SrMg2Zr2O7 [Imm2] by PBEsol+U -> direction-averaged hole mass mh (harmonic mean) 1.611 m_e
Li₃MoO₃H₃ [R3, no. 146] by TASK (remark: doubtful) -> direction-averaged hole mass mh (harmonic mean) 3.186 m_e
SrSnN₂ [I4̄2d, no. 122] by DFT (r2SCAN) -> direction-averaged hole mass mh (harmonic mean) 0.739 m_e
BaSrCa₂Ge₂ [Pmn2₁, no. 31] by HLE17 -> direction-averaged hole mass mh (harmonic mean) 0.533 m_e
Sr₂TiGeO₆ [Fm3̄m, no. 225] by SOGGA (remark: doubtful) -> direction-averaged hole mass mh (harmonic mean) 1.036 m_e
RbMgH₂F [P4/mmm, no. 123] by r²SCAN-L -> direction-averaged hole mass mh (harmonic mean) 0.706 m_e
α-tin selenide by r²SCAN+rVV10 -> direction-averaged hole mass mh (harmonic mean) 0.316 m_e; vs experimental value: hole mass 0.2 m_e (orthorhombic Pnma (layered, black-phosphorus-like), Shubnikov-de Haas oscillations)
Pb3Hg5S7Se [P3m1] by DFT (r2SCAN) (remark: doubtful: the gap is so narrow that the bands may be inverted) -> direction-averaged hole mass mh (harmonic mean) 0.158 m_e
BeZn₂SeTe₂ [P3m1, no. 156] by DFT (r2SCAN) -> direction-averaged hole mass mh (harmonic mean) 0.279 m_e, VRH shear modulus G 31.50 GPa, E_Hill 79.89 GPa, second-order elastic constant C11 103.8 GPa, second-order elastic constant C12 34.99 GPa
C₂₄H₁₄N₂O₂Te₂ [P2₁/c, no. 14] by HSEsol (remark: doubtful) -> direction-averaged hole mass mh (harmonic mean) 4.279 m_e
HfZr2S3Se3 [Cm], -0.8% biaxial strain in the (001) plane by r²SCAN+rVV10 -> direction-averaged hole mass mh (harmonic mean) 0.317 m_e
BeHg₃S₄ [P4̄3m, no. 215], at 1 GPa by rMGGAC -> direction-averaged hole mass mh (harmonic mean) 0.936 m_e, median of the energy distribution of optical transitions 6.132 eV